Compound & Space group & System & Functional & Remark & Result & lab value \\
\hline
hexagonal-diamond Ge & - & - & DFT (r2SCAN) & - & Ge c-axis RMS displacement at 298 K 0.081 Å; square root of the mean-square displacement (MSD) of Ge along an axis normal to c at 298 K 0.085 Å & - \\
Ga₅Y₃O₁₂ & Ia3̄d, No. 230 & interstitial H, in the growth limit that most favours this defect & r2SCAN with HSE06 band edges & - & formation energy (E_F = E_g/2) 0.62 eV & - \\
barite-type CrBaO₄ & - & - & r2SCAN shifted to the HSE06 gap & - & photon energy at which the direct absorption coefficient reaches 1 μm⁻¹ 4.41 eV; computed offset of the absorption onset above the band gap 0.02 eV; photon energy at which the direct absorption coefficient reaches 10 μm⁻¹ 4.47 eV; absorption coefficient at 589 nm from direct transitions 0.00 per μm; ideal solar conversion efficiency of a 0.5 micron thick PV cell without phonon-assisted absorption 0.0 % & - \\
Zr4CN & Imma & (101) surface, ending in 4 Zr over CN2 & DFT (r2SCAN) & - & vacuum work function 3.90 eV & - \\
Sn₃Ag₅Sr₂ & Ibam, No. 72 & - & DFT (r2SCAN) & - & D(E_F) with spin-orbit interaction 0.36 per eV per atom & - \\
RbBS₃ & P2₁/c, No. 14 & Rb vacancy, in the growth limit that most favours this defect & r2SCAN with HSE06 band edges & further charges may be stable & defect formation energy of the 0 charge state for E_F at the valence band edge 0.70 eV; defect formation energy of the -1 charge state for E_F at the valence band edge 1.59 eV & - \\
CrSBr & C2/m & - & hybrid DFT (HSE06) & - & magnetization M 1.00 Bohr magnetons per atom & CrSBr (orthorhombic layered van der Waals, Pmmn): saturation moment per atom 0.9167 μB (single crystal, in a saturating field, magnetization) \\
ZrHf₂O & Cc, No. 9 & - & DFT (r2SCAN) & - & elastic shear modulus 77.3 GPa; Young's modulus 198 GPa; Poisson ratio 0.28; crystal density 11.1 g cm⁻³; incompressibility K 152 GPa; universal anisotropy index (5G_V/G_R + K_V/K_R − 6) 0.29 & - \\
YbNaP₂O₇ & P2₁/c, No. 14 & - & r2SCAN shifted to the HSE06 gap & - & long-wavelength index of refraction 1.52; electronic contribution to the dielectric constant 2.32; optical constant n at 589 nm 1.53; birefringence Δn at long wavelengths 0.010; birefringence value (Δn) at λ = 589 nm 0.011; Abbe value 88 & - \\
AuPd₁₂Fe₃ & P4/mmm, No. 123 & - & DFT (r2SCAN) & - & computed band-gap energy 0.00 eV & - \\
Sr3Fe2O5Br2 & I4/mmm & - & r2SCAN+U+rVV10 & - & in-plane (ab) electron effective mass 21 m0 & - \\
WHgBa₂O₆ & C2/m, No. 12 & - & DFT (r2SCAN) & - & distance to the convex hull 39 meV/atom; cohesive energy (E_coh) 5.36 eV/atom; crystal density 8.31 g cm⁻³; spin-orbit-corrected formation energy per atom -2.393 eV/atom & - \\
Co₃Fe₄(0001) & R3̄m, No. 166 & d_slab = 11.3 Å & r2SCAN+rVV10 & - & density of electronic states g(E) within roughly 0.2 eV on either side of the Fermi level 0.406 states/eV per atom; electron spin polarization in an energy window around E_F -44.27 %; largest atomic spin magnetic moment 3.268 μ_B & - \\
SnLiSbS₄ & Imma, No. 74 & - & DFT (r2SCAN) & - & ΔE(VB1–VB2) 0.06 eV & - \\
α-Al₂O₃ & - & Hf substituting for Al adjacent to Zr substituting for Al & hybrid DFT (HSE06) & - & E_b ((Hf_Al–Zr_Al)•• from Hf_Al• + Zr_Al•, positive if bound) -0.34 eV; E_b ((Hf_Al–Zr_Al)• from Hf_Al• + Zr_Al×, positive if bound) 0.69 eV; E_b ((Hf_Al–Zr_Al)× from Hf_Al× + Zr_Al×, positive if bound) 1.63 eV; E_b ((Hf_Al–Zr_Al)′ from Hf_Al× + Zr_Al′, positive if bound) 2.23 eV; E_b ((Hf_Al–Zr_Al)′′ from Hf_Al′ + Zr_Al′, positive if bound) 1.86 eV & - \\
Ba2CaS3 & Immm & (100) surface, 4.3 Å film & hybrid DFT (HSE06) & - & computed minimum direct energy gap 3.127 eV & - \\
BiSrBS₄ & C2/m, No. 12 & negative charge carriers (e⁻) & r2SCAN + spin-orbit coupling & - & 300 K Seebeck coefficient when doped to 1e+18 carriers per cubic centimeter -630 uV/K; 300 K Seebeck coefficient when doped to 1e+19 carriers per cubic centimeter -431 uV/K; 300 K Seebeck coefficient when doped to 1e+20 carriers per cubic centimeter -235 uV/K; 300 K Seebeck coefficient when doped to 1e+21 carriers per cubic centimeter -54 uV/K & - \\
NiFe(213) & I4₁/amd, No. 141 & - & DFT (r2SCAN) & - & vacuum work function 4.42 eV & - \\
BeSe₂O₅ & P1̄, No. 2 & - & r2SCAN+rVV10 & - & distance to the convex hull 0.0 meV/atom; cohesive energy (E_coh) 4.27 eV/atom; crystal density 3.78 g cm⁻³ & - \\
HfYLa₂N₄ & P2/m, No. 10 & - & DFT (r2SCAN) & - & 11 component of the elastic stiffness tensor in Voigt notation 303 GPa; 12 component of the elastic stiffness tensor in Voigt notation 87.7 GPa; 13 component of the elastic stiffness tensor in Voigt notation 105 GPa; 22 component of the elastic stiffness tensor in Voigt notation 294 GPa; 23 component of the elastic stiffness tensor in Voigt notation 109 GPa; 33 component of the elastic stiffness tensor in Voigt notation 343 GPa & - \\
TiZnNa₂S₄ & I4̄, No. 82 & - & DFT (r2SCAN) & - & magnetization M 0.00 Bohr magnetons per atom & - \\
amorphous Zr₁₅.₃Nb₁₂.₅Hf₃.₄O₆₈.₈ & - & - & DFT (r2SCAN) & a learned potential made the glass & ε(0) 20.852 & - \\
Zn₂CoSi & P4₂/mnm, No. 136 & - & DFT (r2SCAN) & - & average volume per atom 14.6 Å3/atom & - \\
GaScSr₂S₅ & Cmc2₁, No. 36 & S vacancy, Wyckoff position 4a (0, 0.29, 0.02) & DD-RSH-CAM & further charges may be stable & transition level ε(2+/+) measured from the VBM 2.46 eV; transition level ε(2+/+) measured down from the CBM 1.11 eV; transition level ε(+/0) measured from the VBM 3.19 eV; donor ionization energy (+/0) 0.38 eV & - \\